Experimental results

In the laboratory, CaF2 (Fm-3m, 12 atoms per cell, diffraction) shows a conventional cell volume of 163 Å³. According to lab measurements, C5H2BrN2S2 (P21/c, Z = 4, 296 K, diffraction) has a conventional cell volume of 739.8 Å³.